First-principles data

We ran r2SCAN on Pd12Te in P-1 and found that its mean atomic volume is 15.5 Å^3/atom.
When Mo3GaN5 in P31m is calculated with r2SCAN, the mean atomic volume is 10.8 Å^3/atom.
When VNbO5 in Ama2 is calculated with MACE-MPA-0 (machine-learned potential), the mean atomic volume is 21.2 Å^3/atom.
We ran r2SCAN on RuMnV2 in Fm-3m and found that its mean atomic volume is 13.4 Å^3/atom.
We ran HSE06 on Cd2(SO4)S in I-42d and found that its mean atomic volume is 18.4 Å^3/atom.
When Zn2AlAsSe2 in Cmc21 is calculated with r²SCAN+rVV10, the mean atomic volume is 22.6 Å^3/atom.
When SiSSe in C2/m is calculated with rev-vdW-DF2, the mean atomic volume is 26.1 Å^3/atom.
When SnPb4S5 in I4/m is calculated with PET-OMat-S (machine-learned potential), the mean atomic volume is 26.6 Å^3/atom.
We ran r2SCAN on InAg5 in C2/m and found that its mean atomic volume is 18.0 Å^3/atom.
We ran r2SCAN on AuCuF4 in P-1 and found that its mean atomic volume is 14.0 Å^3/atom.
When Ga9Pd3La in C2/m is calculated with r2SCAN, the mean atomic volume is 17.1 Å^3/atom.
When Ba10N5IBr4 in R-3m is calculated with r²SCAN+rVV10, the mean atomic volume is 29.3 Å^3/atom.
We ran PBEsol on rhombohedral Ca3SiO5 in R3m (-0.5% uniaxial strain along [0001]) and found that its mean atomic volume is 13.4 Å^3/atom. Experimentally, unstrained Ca3SiO5 (R3m) has a volume of 13.10 Å³/atom (diffraction).
When Co3Te4 in Fd-3m is calculated with r2SCAN, the mean atomic volume is 21.9 Å^3/atom.
When Cu2HgO4 in I41/a (no spin) is calculated with r²SCAN+U, the mean atomic volume is 11.1 Å^3/atom.
We ran r²SCAN+U+rVV10 on Cs2HgWCl6 in R-3m and found that its mean atomic volume is 36.0 Å^3/atom.
We ran r2SCAN on Cr8Re in I4/mmm and found that its mean atomic volume is 12.8 Å^3/atom.
We ran PET-OMat-S (machine-learned potential) on SnCdAg2Se4 in Ama2 and found that its mean atomic volume is 29.3 Å^3/atom.
When BiLa2Te in R-3m is calculated with r²SCAN+rVV10, the mean atomic volume is 35.1 Å^3/atom.
When V2Mg2O7 in P-1 (-3% biaxial strain in the (010) plane) is calculated with PBEsol, the mean atomic volume is 11.7 Å^3/atom. Experimentally, unstrained V2Mg2O7 (P-1) has a volume of 12.13 Å³/atom (diffraction).
We ran r2SCAN on Al3Au2Y2 in C2/m and found that its mean atomic volume is 20.1 Å^3/atom.
When Al2GaIr in Cmcm is calculated with r²SCAN+rVV10, the mean atomic volume is 15.1 Å^3/atom.
When Ni4PtCoPd6 in Amm2 is calculated with r2SCAN, the mean atomic volume is 13.4 Å^3/atom.
We ran PBEsol on Al3PdSc3Si2 in P-62m and found that its mean atomic volume is 16.8 Å^3/atom.
We ran r²SCAN+rVV10 on SnZrO3 in R-3 and found that its mean atomic volume is 17.2 Å^3/atom.
When hexagonal Pd2Ge is calculated with HISS, the mean atomic volume is 14.8 Å^3/atom.
When trigonal silver fulminate (AgNCO) in R-3 (at 4 GPa) is calculated with PBE0, the mean atomic volume is 15.2 Å^3/atom. Measurements on AgNCO (R-3) at ambient pressure find a volume of 16.27 Å³/atom (diffraction).
We ran r²SCAN+D3(BJ) on PtHf3S2Se6 in P2/m (+0.5% uniaxial strain along [010]) and found that its mean atomic volume is 23.7 Å^3/atom.
When Rb3AgO3 in P-1 is calculated with r2SCAN, the mean atomic volume is 20.7 Å^3/atom.
When La4PrN5 in Immm is calculated with r2SCAN, the mean atomic volume is 18.5 Å^3/atom.
When InCu3Te4 in P-4m2 is calculated with r²SCAN+rVV10, the mean atomic volume is 27.0 Å^3/atom.
We ran r2SCAN on AuPtPdFe in P4mm and found that its mean atomic volume is 15.2 Å^3/atom.